{"compound": "Ag2CdS4", "space_group": "I4_1/a, No. 88", "method": "DFT (PBEsol)", "cell volume per atom [Å3/atom]": 19.4}
{"compound": "SnCdSeTe", "space_group": "P4mm, No. 99", "method": "SevenNet-l3i5 (machine-learned potential)", "cell volume per atom [Å3/atom]": 28.9}
{"compound": "TiIr2Pt", "space_group": "P4/mmm, No. 123", "method": "DFT (r2SCAN)", "cell volume per atom [Å3/atom]": 14.5}
{"compound": "C10H4Cl2N4S4", "space_group": "P2_1/c, No. 14", "method": "r2SCAN+rVV10", "cell volume per atom [Å3/atom]": 13.7, "experiment": "volume = 14.43 Å³/atom (293 K, diffraction)"}
{"compound": "Mg3Hf4Zr2", "space_group": "P-1, No. 2", "method": "DFT (PBEsol)", "cell volume per atom [Å3/atom]": 22.2}
{"compound": "HfZrN2O", "space_group": "I4mm, No. 107", "system": "+1% [110] uniaxial strain", "method": "DFT-LDA", "cell volume per atom [Å3/atom]": 17.1}
{"compound": "NdSiBr", "space_group": "P-3m1", "method": "hybrid DFT (HSE06)", "cell volume per atom [Å3/atom]": 28.5}
{"compound": "GaAlS2Se", "space_group": "Cm, No. 8", "method": "DFT-LDA", "cell volume per atom [Å3/atom]": 21.6}
{"compound": "Ti3Zn2Ga", "space_group": "P4/mmm, No. 123", "system": "biaxially strained by -1.5% in the (001) plane", "method": "hybrid DFT (HSE06)", "cell volume per atom [Å3/atom]": 15.2}
{"compound": "AcNpO4(OH)2", "space_group": "P-1", "method": "DFT (r2SCAN)", "cell volume per atom [Å3/atom]": 13.8}
{"compound": "Sc2CoSi2", "space_group": "Pbam, No. 55", "method": "DFT (r2SCAN)", "cell volume per atom [Å3/atom]": 15.8}
{"compound": "Mg0.5Tb0.5S", "space_group": "Fm-3m, No. 225", "system": "chemically disordered alloy", "method": "DFT (r2SCAN)", "cell volume per atom [Å3/atom]": 19.7}